Simulation summary

| formula | symmetry | case | functional | remark | result | measured |
|---|---|---|---|---|---|---|
| orthorhombic NdMg3Pt3In2 | #38 | - | r2SCAN meta-GGA | - | D_calc 9.27 g/cm^3; signed distance to the hull of all other phases (positive above) 78 meV/atom; total DOS at the Fermi energy 0.44 per eV per atom | - |
| HfNiGe | F-43m | -2.4% biaxial strain in the (001) plane | DFT (PBEsol) | without LO-TO splitting | top zone-centre optical mode 264 cm-1 | - |
| BaNdMo2O6 | P4/mmm | no spin | DFT (PBE) | - | compression modulus 185 GPa | - |
| Ta3Tc3BP2 | P-62m | compare: mixture | BEEF-vdW against the same mixture | - | ΔE vs. competing-phase mixture (BEEF-vdW) 22 meV/atom | - |
| Cu | Fm-3m | +2% uniaxial strain along [111] | r2SCAN meta-GGA | - | resistivity–mean free path product in the basal plane 6.612 10⁻¹⁶ Ω m²; ρ0λ along c 6.677 10⁻¹⁶ Ω m²; E_strain 2.587 meV/atom; stress along the uniaxial loading direction (positive for tension) 3.967 GPa | - |
| half-Heusler HfNiSn | F-43m | - | r2SCAN meta-GGA | - | atomic volume 19 Å3/atom | volume 18.77 Å³/atom (diffraction) |
| trigonal Lu5(BO3)3(CO3)3 | #143 | - | r2SCAN meta-GGA | - | static relative permittivity 9 | - |
| trigonal Si6B2As4O21 | #143 | - | DD-RSH-CAM with spin-orbit coupling | - | calculated Eg^dir − Eg (DD-RSH-CAM) 0.08 eV | - |
| cubic ScAu2In | #225 | - | DFT (PBEsol) | - | atomic volume 19 Å3/atom | volume 18.73 Å³/atom (diffraction) |
| MnCuGe | P4/nmm | - | r2SCAN meta-GGA | - | D_calc 7.33 g/cm^3; signed distance to the hull of all other phases (positive above) -16 meV/atom; cohesive energy of the solid 3.79 eV atom⁻¹; total DOS at the Fermi energy 0.31 per eV per atom | - |
| rhombohedral LiZr2Te2S | #166 | - | HSE06 hybrid DFT | - | atomic volume 22 Å3/atom | - |
| Ba2CoWO6 | Fm-3m | - | r2SCAN+U | - | D_calc 7.59 g/cm^3; signed distance to the hull of all other phases (positive above) -44 meV/atom | - |
| Sr2GaNbO6 | I4/m | - | HSE06 hybrid DFT | - | total magnetic moment per atom 0.0 μ_B/atom | - |
| BeAl2C2 | P63/mmc | - | DFT (PBE) | - | total magnetic moment per atom 0.0 μ_B/atom | - |
| tetragonal Hf2Nb5Ag | #123 | - | PBEsol with the coupling to phonons | - | Sommerfeld coefficient 36.19 mJ/(mol K²) | - |
| monoclinic In3AlSe5S | #6 | - | r2SCAN meta-GGA | - | D_calc 4.96 g/cm^3; signed distance to the hull of all other phases (positive above) 45 meV/atom; cohesive energy of the solid 3.41 eV atom⁻¹ | - |